Calculated properties

- FrCs2I3F6 (space group C2/m): r²SCAN mean electron mass 0.97 electron masses
- BaCa2Y (space group P4/mmm): r²SCAN log moment slope with log volume 1.29, hydrostatic bulk modulus 16.5 GPa
- IrPd7 (space group Fm-3m): r²SCAN (remark: doubtful) density of states within about 0.2 eV of the Fermi level 1.610 states/eV per atom
- ReCoB2 (space group Amm2): GGA-PBEsol lowest optical phonon at the zone centre (negative if imaginary) 139.6 cm⁻¹
- Ag5Zn2Ga12 (space group C2/m): r²SCAN mean Bader basin volume (Ag) 20.4 Å³, mean Bader basin volume (Zn) 17.1 Å³, mean Bader basin volume (Ga) 18.0 Å³
- YTaN2O (space group P4mm), at 5 GPa: HSE calculated smallest direct gap 2.234 eV, hole mass (harmonic mean over directions) 0.453 m_e [experiment: YTaN2O (alloy, Pnma) at ambient pressure: band gap = 2.1 eV (diffuse reflectance)]
- La3CuO6(110) surface (space group P2/m), outermost layer O, subsurface O and LaO, from the bulk band edges: r²SCAN surface ionization energy 5.56 eV
- Cd4Hg2Se2TeS3 (space group C2), at 2 GPa: HSE lowest optical phonon at the zone centre (negative if imaginary) 19.61 cm⁻¹
- Be2MnBr6 (space group Ibam): r2SCAN+U+rVV10 field gradient Vzz (Be) -0.094 ×10²¹ V/m², field gradient's asymmetry (Be) 0.64, quadrupole coupling size (Be) 0.120 MHz, highest NQR line (Be) 0.064 MHz, field gradient Vzz (Mn) 1.93 ×10²¹ V/m², field gradient's asymmetry (Mn) 0.82
- Ba3InO4F (space group I4/mcm): HSE (remark: without LO-TO splitting) top optical phonon 610 cm⁻¹
- Pt2Sn (space group I4/mmm): MS-PBEl density of states within about 0.2 eV of the Fermi level 0.347 states/eV per atom, mean Fermi velocity 10.54 10⁵ m/s
- TlCaCl3 (space group Cmcm): r²SCAN net moment 0.00 μB per atom